| Formula | Space group | System | Theory | Remark | Result | experiment |
|---|---|---|---|---|---|---|
| wurtzite InAs | P63mc | - | LDA | - | V/N 27 Å^3/atom | InAs (F-43m): volume 27.79 Å³/atom (diffraction) |
| Hf3NbCN3 | Amm2 | -1.5% biaxial strain in the (001) plane, other dimensions held | MS-PBEl | - | N(E) within ~0.2 eV of E$_{F}$ 0.280 states/eV per atom | - |
| Ti | Cmcm | - | r2SCAN | - | μ_0M_s 0.005 T; spin polarization ratio at the Fermi level -18 % | - |
| CuAgZnSiTe4 | I-4 | - | r2SCAN | - | hole effective mass m$_{h}$* harmonically averaged over directions 0.180 m₀; maximum zone-centre phonon frequency ω$_{max}$ of the modelled cell 340.2 cm^-1; E$_{mix}$ (ref. Cu$_{2}$ZnSiTe$_{4}$ and Ag$_{2}$ZnSiTe$_{4}$, both I$\bar{4}$2m) 4.827 meV/atom | - |
| BCl$_{2}$KO$_{3}$Zn$_{2}$ | R32 | Pm$_{Zn}$ | r2SCAN with HSE06 band edges | further charges may be stable | number of unpaired electrons outside 4f shells in charge state +1 0.00; number of unpaired electrons outside 4f shells in charge state 0 1 | - |
| Mn-Ir compound MnIr$_{3}$ | Pm$\bar{3}$m | - | r2SCAN | - | rms atomic displacement of manganese per Cartesian direction at 0 K 0.038 angstrom; rms atomic displacement of iridium per Cartesian direction at 0 K 0.027 angstrom | - |
| silver neptunium oxide (AgNpO$_{4}$) | P2$_{1}$/c | - | r2SCAN | - | D$_{calc}$ 7.57 g/cm^3; decomposition energy (negative if stable) 29 meV/atom; cohesive energy 5.11 eV atom⁻¹ | - |
| Ca$_{4}$NPSe | Cmcm | - | HSE06 + spin-orbit coupling | - | Seebeck tensor component S$_{aa}$ at 900 K without doping -251 uV/K; thermopower S (undoped, b direction, 900 K) -27 uV/K; undoped c-axis Seebeck coefficient at 900 K -237 uV/K | - |
| CH$_{4}$N$_{8}$O$_{4}$ | Pc | - | r2SCAN+rVV10 | - | m$_{h}$* (8° from a) 7.0 m₀; hole effective mass m$_{h}$* at 8° from the (001) normal 21 m₀ | - |
| crystalline Nb$_{3}$ZrC$_{4}$ on a ZrO$_{2}$ substrate, interfacial oxygen 7 nm⁻² | - | - | r2SCAN with HSE06 band edges | a learned potential made the glass; doubtful | E$_{F}$ − E$_{v}$ at the interface 3.858 eV | - |
| C$_{8}$H$_{16}$Au$_{2}$N$_{8}$Ni | C2/m | - | r2SCAN+rVV10 | - | 11 component of the elastic stiffness tensor in Voigt notation 82.0 GPa; 12 component of the elastic stiffness tensor in Voigt notation 10.0 GPa; 13 component of the elastic stiffness tensor in Voigt notation 6.1 GPa; 22 component of the elastic stiffness tensor in Voigt notation 32.9 GPa; 23 component of the elastic stiffness tensor in Voigt notation 9.4 GPa; 33 component of the elastic stiffness tensor in Voigt notation 13.6 GPa | - |
| In4AsP3 | P63mc | - | HSE06 | - | calculated band gap 1.2 eV | - |
| Sc-Fe-Au compound Sc$_{2}$FeAu | P4/mmm | - | r2SCAN | - | N(E$_{F}$) including spin-orbit coupling 0.88 per eV per atom | - |
| L21 AlHfPd$_{2}$ | - | - | B3LYP | - | formation energy per atom -0.9 eV atom⁻¹ | - |
| ordered Mg$_{0.5}$Cd$_{0.5}$O | R$\bar{3}$m | O$_{i}$, defect formation energy minimized over growth conditions | r2SCAN with HSE06 band edges | further charges may be stable | defect formation energy E^f for a mid-gap Fermi level 2.95 eV | - |
| B$_{4}$Ca$_{2}$Co$_{2}$Ir$_{2}$Rh | Fmmm | - | r2SCAN | - | magnetic moment 0.0 μB/atom | - |